Simulation summary

monoclinic TiC2O6 [P2_1/c], electrons as charge carriers | HSE06 + spin-orbit coupling | Seebeck coefficient α for a doping density of 1e+18/cm³ at 900 K -640 μV/K | Seebeck coefficient α for a doping density of 1e+19/cm³ at 900 K -442 μV/K | Seebeck coefficient α for a doping density of 1e+20/cm³ at 900 K -250 μV/K | Seebeck coefficient α for a doping density of 1e+21/cm³ at 900 K -100 μV/K
(11-20) trigonal CuSrO6I surface [P312], 5.1 Å film | DFT-r2SCAN | VBM depth below vacuum 6.3 eV
monoclinic HfCrAgS4 [Cm] | DFT-r2SCAN | largest magnetic moment from the spin density integrated over an atomic sphere 2.76 μ_B
orthorhombic In3Au4Sr2 [Cmce] | DFT-r2SCAN | reflectance at 450 nm 72 % | reflectance at 550 nm 75 % | reflectance at 633 nm 76 % | reflectance at 650 nm 76 %
CdGa4As4S [R3m], electrons | r2SCAN + spin-orbit coupling | maximum power factor divided by relaxation time at 300 K 1.9 ×10¹⁰ W/(m K² s) | maximum power factor divided by relaxation time at 600 K 6.4 ×10¹⁰ W/(m K² s) | maximum power factor divided by relaxation time at 900 K 16 ×10¹⁰ W/(m K² s)
monoclinic CdHF3 [P2_1/c] | r2SCAN shifted to the HSE06 gap | absorption threshold for vertical transitions at α = 1 μm⁻¹ 6.51 eV | theoretical E_onset − E_g 0.44 eV | absorption threshold for vertical transitions at α = 10 μm⁻¹ 7.21 eV | coefficient of direct absorption for 589 nm light 0.00 per μm | theoretical maximum power conversion efficiency of a 0.5 μm thick solar cell from direct absorption 0.0 %
(001) monoclinic Cu2SiSe3 surface [Cc], terminated by half a plane of Se, with 2 Se beneath, from the bulk band edges | DFT-r2SCAN | surface EA 4.9 eV
Na3PS4 [I-43m] | DFT-HSE06 | theoretical minimum vertical gap between the valence and conduction bands 3.33 eV [measured: Na3PS4 (P-421c): band gap = 4.05 eV (powder, UV-vis diffuse reflectance)]
orthorhombic Ti3O3N2 [Cmcm], titanium self-interstitial (Ti_i) | DFT-HSE06 | charge-state transition level (+3/+4) referenced to the VBM 1.76 eV | charge-state transition level (+3/+4) under the CBM 0.97 eV | charge-state transition level (+2/+3) referenced to the VBM 2.27 eV | charge-state transition level (+2/+3) under the CBM 0.46 eV
Ca4H5F3 [P-43m] | PET-OMAD-S (machine-learned potential) | G_VRH 32.42 GPa | VRH Young's modulus 83.61 GPa | highest phonon frequency at q = 0 for the cell used in the calculation 986.2 1/cm | mixing energy relative to CaF2 and CaH2 in the Fm-3m structure 12.90 meV per atom | VRH Poisson's ratio 0.289 | longitudinal sound speed in the polycrystalline material 6.810 km/s
orthorhombic Ga3Pd4La2 [Cmce] | DFT-r2SCAN | imaginary dielectric function ε_2 (interband only) at 0.5 eV 91 | imaginary dielectric function ε_2 (interband only) at 0.75 eV 52 | imaginary dielectric function ε_2 (interband only) at 1 eV 41 | imaginary dielectric function ε_2 (interband only) at 1.25 eV 28 | imaginary dielectric function ε_2 (interband only) at 1.5 eV 24 | imaginary dielectric function ε_2 (interband only) at 2 eV 16
trigonal SnAl2CaO6 [P-3m1] | r2SCAN+D3(BJ) | c13 168.7 GPa | c33 264.1 GPa | c44 107.0 GPa | VRH Poisson's ratio 0.334
RbK2AcCl6 [P21/c] | r2SCAN+rVV10 | mean energy of the filled actinium 5f states measured from the valence band edge -0.56 eV | Cl 3p PDOS per atom integrated over occupied states 5.6 | mean energy of the filled chlorine 3p states measured from the valence band edge -0.64 eV
monoclinic C3H5N5O [P2_1/c] | r2SCAN+rVV10 | H–N nearest-neighbor distance 1.01 Å | C–N nearest-neighbor distance 1.17 Å | C–O nearest-neighbor distance 1.24 Å
monoclinic Mn2ZnCl6 [C2/c] | r2SCAN+U+rVV10 | formation energy per atom -1.5 eV atom⁻¹
O3-NaTiS2 [R-3m] | DFT-r2SCAN | formation energy per atom -1.6 eV atom⁻¹
tetragonal MgAg2GeO4 [I-4], electrons as charge carriers | r2SCAN + spin-orbit coupling (remark: The undoped crystal's own electrons and holes change the coefficient by 10 μV/K or more up to 10¹⁸ per cm³ at 900 K, and the second set's often at heavier doping and lower temperature too. Those values hang on the gap, and on giving electrons and holes the same relaxation time. r2SCAN usually makes a gap too narrow. HSE06 gives these bands a gap of 1.93 eV) | Seebeck coefficient α for a doping density of 1e+18/cm³ at 600 K -433 μV/K | Seebeck coefficient α for a doping density of 1e+19/cm³ at 600 K -242 μV/K | Seebeck coefficient α for a doping density of 1e+20/cm³ at 600 K -88 μV/K
monoclinic ZrAc2Cs2Se6 [C2/m], cesium monovacancy (VCs) | r2SCAN+rVV10 with HSE06 band edges (remark: further charges may be stable) | luminescence band width at 300 K for capture of an electron by the defect with charge 0 0.51 eV
orthorhombic Sn2Pd3Sb [Cmcm] | DFT-r2SCAN | ρ × λ (worst axis) 15.4 ×10⁻¹⁶ Ω m²
1T-HfS2 [P-3m1] | DFT-r2SCAN | Fröhlich effective mass for holes 1.2 mₑ | Frohlich mass (electron) 0.83 mₑ
monoclinic Al9LaCa2 [C2/m], neutral calcium monovacancy (VCa), 36-atom cell | optB88-vdW | D(E) averaged from about 0.4 eV below to about 0.4 eV above E_F 0.453 states/eV per atom
Hf2ON2 [P1] | DFT-HSE06 | theoretical minimum vertical gap between the valence and conduction bands 3.25 eV | theoretical band gap with SOC 3.16 eV | theoretical direct band gap with SOC 3.25 eV
orthorhombic GaRuAl [Cmcm], on the lattice of MgRuGa | DFT-PBEsol | theoretical band gap 0.0 eV
ScZr2TiO [P4/mmm] | DFT-r2SCAN | logarithmic derivative of the magnetic moment with respect to volume 2.67 | bulk modulus of elasticity 122 GPa